- Fe2Ru9Au in P4/mmm: r²SCAN (remark: doubtful) net magnetization 0.0 Bohr magnetons per atom
- trigonal Rh<sub>2</sub>Co<sub>3</sub>Ni in P3m1, no. 156: r²SCAN D(E) averaged from about 0.2 eV below to about 0.2 eV above E<sub>F</sub> 0.868 states/eV per atom, spin polarization near E<sub>F</sub> -21.09 %, highest spin moment of any atom 2.028 Bohr magnetons
- 2D heterostructure WSi<sub>2</sub>N<sub>4</sub>/Mo<sub>0.25</sub>W<sub>0.75</sub>Se<sub>2</sub>: r2SCAN+rVV10 binding energy per unit area 19.29 meV/Å^2, d<sub>interlayer</sub> 3.38 Å, interface dipole -0.137 eV
- monoclinic Ca<sub>2</sub>N<sub>2</sub>S in C2/c, no. 15: HSE06 (remark: doubtful) calculated energy gap 0.4 eV
- monoclinic CaAl<sub>2</sub>O<sub>4</sub> in P2<sub>1</sub>/m, no. 11, electrons in the conduction band: r2SCAN with spin–orbit coupling thermopower S with 1e+18 carriers/cm³ at 600 K -719 μV/K, thermopower S with 1e+19 carriers/cm³ at 600 K -520 μV/K, thermopower S with 1e+20 carriers/cm³ at 600 K -323 μV/K, thermopower S with 1e+21 carriers/cm³ at 600 K -134 μV/K
- monoclinic Ba<sub>6</sub>Bi<sub>2</sub>SbP in P2<sub>1</sub>/c, no. 14: r2SCAN+rVV10 single-crystal elastic constant C44 11.8 GPa, single-crystal elastic constant C55 7.5 GPa, single-crystal elastic constant C66 13.5 GPa, single-crystal elastic constant C15 -0.4 GPa, single-crystal elastic constant C25 -1.5 GPa, single-crystal elastic constant C35 1.6 GPa
- orthorhombic BaAg<sub>2</sub>In<sub>2</sub> in Pnma, no. 62: r²SCAN ΔH<sub>f</sub> -0.4 eV atom⁻¹
- orthorhombic SrFeSbO<sub>5</sub> in Pbam, no. 55: HSE06 calculated direct band gap 3.15 eV, calculated electronic band gap E<sub>g</sub> with SOC included 3.02 eV
- orthorhombic Ag<sub>3</sub>TaSe<sub>2</sub>S<sub>2</sub> in Cmm2, no. 35: r2SCAN+rVV10 V<sub>zz</sub>(Ta) 4.10 ×10²¹ V/m², asymmetry parameter of the electric field gradient at Ta 0.86, modulus of the tantalum nuclear quadrupole coupling e²Qq/h 315 MHz, max. NQR freq. (Ta) 62.0 MHz, V<sub>zz</sub>(Se) -3.38 ×10²¹ V/m², asymmetry parameter of the electric field gradient at Se 0.06
- rhombohedral VIn<sub>2</sub>AlO<sub>6</sub> in R3, no. 146, neutral vanadium antisite on the In site (site 2 of 2), 40-atom cell, from the pure elements: HSE06 E<sub>f</sub> -2.7 eV
- CuInGeSe4 in I-4, (100) surface, ending in half a plane of Se over half a plane of Se and CuInGe, from the bulk band edges: r2SCAN+rVV10 CBM depth below vacuum 4.8 eV
- Rb2GeTeO6 in R3: r²SCAN ΔH<sub>f</sub> -1.6 eV atom⁻¹
- Au in Fm-3m, no spin: r2SCAN+rVV10 crystal density 18.99 g/cm³, cohesive energy (E<sub>coh</sub>) 3.81 eV atom⁻¹, density of states at the Fermi level 0.268 per eV per atom; vs experimental value: Au (Fm-3m): cohesive energy = 3.82 eV per atom (298 K); Au (fcc, Fm-3m): density = 19.32 g/cm³ (273 K)
- monoclinic NbVO<sub>4</sub> in P2<sub>1</sub>/c, no. 14: r2SCAN+U mean combined spin moment of each V atom and the polarization it induces 2 Bohr magnetons
- tetragonal NaPN<sub>2</sub> in I-42d, no. 122, on the lattice of CuPN2: r²SCAN mean nearest-neighbour distance 1.745 Å, ⟨d⟩ from the Na site to its 4 NNs 2.174 Å
- orthorhombic BaTi<sub>6</sub>O<sub>11</sub> in Cmc2<sub>1</sub>, no. 36: HSE06 calculated energy gap 1.2 eV
- tetragonal Ta<sub>2</sub>AuZn in P4/mmm, no. 123: HSEsol θ<sub>D</sub> from the mean sound velocity 301.2 K
- C14H12CuN4O4 in C2/c: r2SCAN+rVV10 single-crystal elastic constant C44 13.0 GPa, single-crystal elastic constant C55 4.5 GPa, single-crystal elastic constant C66 10.9 GPa, single-crystal elastic constant C15 4.3 GPa, single-crystal elastic constant C25 -0.2 GPa, single-crystal elastic constant C35 -1.9 GPa
- tetragonal GaP in P4<sub>2</sub>/mnm, no. 136: GFN1-xTB (tight binding) mean atomic volume 24 Å³ per atom; vs experimental value: GaP (F-43m): volume = 20.24 Å³/atom (diffraction)
- monoclinic Au<sub>3</sub>GeP<sub>7</sub> in P2<sub>1</sub>/m, no. 11: r2SCAN with spin–orbit coupling (remark: The undoped crystal's own electrons and holes change the coefficient by 10 μV/K or more up to 10²⁰ per cm³ at 300 K, up to 10²¹ at 600 K and up to 10²¹ at 900 K, and the second set's often at heavier doping and lower temperature too. Those values hang on the overlap, and on giving electrons and holes the same relaxation time. r2SCAN can close a real gap. HSE06 gives these bands no gap) Seebeck coefficient S (undoped, DOS scattering, 300 K) -15 μV/K, Seebeck coefficient S (undoped, DOS scattering, 600 K) -21 μV/K, Seebeck coefficient S (undoped, DOS scattering, 900 K) -18 μV/K
- Ta2FeOsAl2 in P21/m: r²SCAN net magnetization 0.4 Bohr magnetons per atom
- Sc2Ni2Ga in Immm: r²SCAN R(450 nm) 49 %, R(550 nm) 49 %, R(633 nm) 51 %, R(650 nm) 53 %
- tetragonal Ti<sub>2</sub>Zn<sub>2</sub>In in P4/m, no. 83: r2SCAN+rVV10 ΔH<sub>f</sub> -0.2 eV atom⁻¹
- orthorhombic YCo<sub>2</sub>In in Pmma, no. 51: Meep, on r2SCAN dense L/S contrast of the mask 93.8 %, mask-induced best-focus difference between two pitches 10.7 nm